Simulation summary

| Formula | Space group | Case | Theory | Volume [Å³/atom] | experiment |
|---|---|---|---|---|---|
| C$_4$N$_5$Te$_3$ | No. 2 | at 4.5 gigapascals | r2SCAN+D3(BJ) | 14.0 | - |
| Sr$_2$BeSi$_2$O$_7$ | No. 113 | - | r2SCAN | 12.5 | - |
| rock-salt TaC | - | - | r2SCAN | 11.1 | volume 11.04 Å³/atom (diffraction) |
| magnesium cadmium mercury selenide MgCdHg$_2$Se$_4$ | No. 25 | - | PET-OMAD-S (machine-learned potential) | 27.9 | - |